Calculated properties

## Fe4AlSi3 (P4/mmm)
DFT-PBEsol results
shear modulus: 153 GPa
Young's modulus: 381 GPa

## CaPbSnTe3 (Imm2)
r2SCAN+rVV10 results
shear modulus: 26 GPa
Young's modulus: 66 GPa

## CoZn6 (Cmmm)
DFT-r2SCAN results
shear modulus: 57.2 GPa
Young's modulus: 144 GPa
Poisson ratio: 0.26
density: 7.57 g/cm³
hydrostatic bulk modulus: 98.2 GPa
universal anisotropy index: 0.49

## ScIrAl2 (Cmcm)
DFT-r2SCAN results
shear modulus: 51.9 GPa
Young's modulus: 136 GPa
Poisson ratio: 0.31
density: 7.02 g/cm³
hydrostatic bulk modulus: 121 GPa
universal anisotropy index: 0.90

## Sr3Pd4Ga2 (C2/m)
DFT-r2SCAN results
shear modulus: 23.1 GPa
Young's modulus: 61.7 GPa
Poisson ratio: 0.33
density: 6.57 g/cm³
hydrostatic bulk modulus: 61.0 GPa
universal anisotropy index: 0.56

## Fe2Ni (Cmcm)
DFT-r2SCAN results
shear modulus: 67 GPa
Young's modulus: 179 GPa

## Ba2CaYTe4 (P2/m)
r2SCAN+rVV10 results
shear modulus: 24.4 GPa
Young's modulus: 61.5 GPa
Poisson ratio: 0.26
density: 5.30 g/cm³
hydrostatic bulk modulus: 42.4 GPa
universal anisotropy index: 1.7

## Sr3La3YTe8 (R-3m)
r2SCAN+rVV10 results
shear modulus: 22.9 GPa
Young's modulus: 57.9 GPa
Poisson ratio: 0.26
density: 5.39 g/cm³
hydrostatic bulk modulus: 40.6 GPa
universal anisotropy index: 1.8

## VO(PO4) (P4/n)
r2SCAN+rVV10 results
shear modulus: 49.0 GPa
Young's modulus: 111 GPa
Poisson ratio: 0.13
density: 3.41 g/cm³
hydrostatic bulk modulus: 36.7 GPa
universal anisotropy index: 3.4

## Ti2AuC (Cmcm)
DFT-r2SCAN results
shear modulus: 68.0 GPa
Young's modulus: 181 GPa
Poisson ratio: 0.33
density: 9.21 g/cm³
hydrostatic bulk modulus: 175 GPa
universal anisotropy index: 1.6

## Hf7O11N2 (P1)
r2SCAN+rVV10 results
shear modulus: 98 GPa
Young's modulus: 259 GPa

## stannite Cu2HgGeS4
DFT-r2SCAN results
shear modulus: 29.1 GPa
Young's modulus: 77.5 GPa
Poisson ratio: 0.33
density: 5.52 g/cm³
hydrostatic bulk modulus: 76.5 GPa
universal anisotropy index: 0.89
expt.: density = 5.53 g/cm³ (stannite, 300 K, X-ray)

## SrZrO3 (Imma)
DFT-r2SCAN results
shear modulus: 84.1 GPa
Young's modulus: 215 GPa
Poisson ratio: 0.28
density: 5.41 g/cm³
hydrostatic bulk modulus: 160 GPa
universal anisotropy index: 0.16
expt.: SrZrO3 (Pnma): Poisson's ratio = 0.25, density = 5.48 g/cm³, bulk modulus = 157 GPa (powder, quoted from McKnight et al. and Knight and Bull); SrZrO3 (perovskite, Pnma): Young's modulus = 170 GPa

## Ti6ZnSn (Pm-3)
DFT-r2SCAN results
shear modulus: 61.7 GPa
Young's modulus: 157 GPa
Poisson ratio: 0.27
density: 5.73 g/cm³
hydrostatic bulk modulus: 112 GPa
universal anisotropy index: 0.03

## Ta5VC6 (C2/m)
DFT-r2SCAN results
shear modulus: 225 GPa
Young's modulus: 544 GPa

## Rb2Rh4SiAs3 (P4mm)
DFT-r2SCAN results
shear modulus: 31 GPa
Young's modulus: 77 GPa

## Zr2TiN3 (Immm)
DFT-r2SCAN results
shear modulus: 162 GPa
Young's modulus: 405 GPa

## GaCrVO4F (C2/m)
r2SCAN+U results
shear modulus: 54 GPa
Young's modulus: 139 GPa

## CaYIrPd (F-43m)
DFT-r2SCAN results
shear modulus: 36.0 GPa
Young's modulus: 96.3 GPa
Poisson ratio: 0.34
density: 8.75 g/cm³
hydrostatic bulk modulus: 98.3 GPa
universal anisotropy index: 0.09

## MgF2 (magnesium fluoride) (I41/amd)
DFT-r2SCAN results
shear modulus: 34.2 GPa
Young's modulus: 89.7 GPa
Poisson ratio: 0.31
density: 2.88 g/cm³
hydrostatic bulk modulus: 75.8 GPa
universal anisotropy index: 1.6
expt.: MgF2 (P42/mnm): shear modulus = 53.9 GPa, Young's modulus = 142 GPa (polycrystal, 293 K, hot pressed), Poisson's ratio = 0.269; MgF2 (rutile, P42/mnm): bulk modulus = 99.6 GPa (isothermal, ultrasonic); MgF2 (sellaite, rutile type, P42/mnm): density = 3.177 g/cm³ (291 K, X-ray diffraction)

## MnNbO3 (P-1)
r2SCAN+U results
shear modulus: 59.0 GPa
Young's modulus: 158 GPa
Poisson ratio: 0.34
density: 5.53 g/cm³
hydrostatic bulk modulus: 159 GPa
universal anisotropy index: 0.71

## RbCr2Te4 (R-3m)
r2SCAN+D4 results
shear modulus: 11 GPa
Young's modulus: 31 GPa

## MnFe4Ga (P-3m1)
DFT-r2SCAN results
shear modulus: 70 GPa
Young's modulus: 176 GPa

## body-centered tetragonal zinc oxide
DFT-r2SCAN results
shear modulus: 34.3 GPa
Young's modulus: 95.0 GPa
Poisson ratio: 0.38
density: 5.47 g/cm³
hydrostatic bulk modulus: 133 GPa
universal anisotropy index: 0.43
expt.: ZnO (P63mc): density = 5.61 g/cm³ (theoretical density), bulk modulus = 141.4 GPa; ZnO (wurtzite, P63mc): shear modulus = 45 GPa, Young's modulus = 124 GPa; ZnO (zincite, P63mc): Poisson's ratio = 0.357

## Zr3NiRhAuZn3 (P-6)
DFT-r2SCAN results
shear modulus: 51.4 GPa
Young's modulus: 138 GPa
Poisson ratio: 0.34
density: 9.11 g/cm³
hydrostatic bulk modulus: 142 GPa
universal anisotropy index: 0.67

## Ti2AuAl (I4/mmm)
DFT-r2SCAN results
shear modulus: 61 GPa
Young's modulus: 159 GPa

## Ni4AuZn5 (P4/mmm)
DFT-r2SCAN results
shear modulus: 49.9 GPa
Young's modulus: 135 GPa
Poisson ratio: 0.36
density: 10.1 g/cm³
hydrostatic bulk modulus: 158 GPa
universal anisotropy index: 1.9

## Y2Ru3Al (R-3m)
DFT-r2SCAN results
shear modulus: 43.3 GPa
Young's modulus: 118 GPa
Poisson ratio: 0.36
density: 7.81 g/cm³
hydrostatic bulk modulus: 141 GPa
universal anisotropy index: 0.67

## NaInS2 (R-3m)
DFT-r2SCAN results
shear modulus: 33 GPa
Young's modulus: 82 GPa

## La2Zn3In3 (Pmmm)
DFT-r2SCAN results
shear modulus: 29.4 GPa
Young's modulus: 74.6 GPa
Poisson ratio: 0.27
density: 6.92 g/cm³
hydrostatic bulk modulus: 54.0 GPa
universal anisotropy index: 0.57

## Fe6OF11 (P1)
r2SCAN+U results
shear modulus: 37.0 GPa
Young's modulus: 100 GPa
Poisson ratio: 0.35
density: 4.30 g/cm³
hydrostatic bulk modulus: 113 GPa
universal anisotropy index: 1.7

## gibbsite aluminum hydroxide (P21/c)
r2SCAN+rVV10 results
shear modulus: 28 GPa
Young's modulus: 74 GPa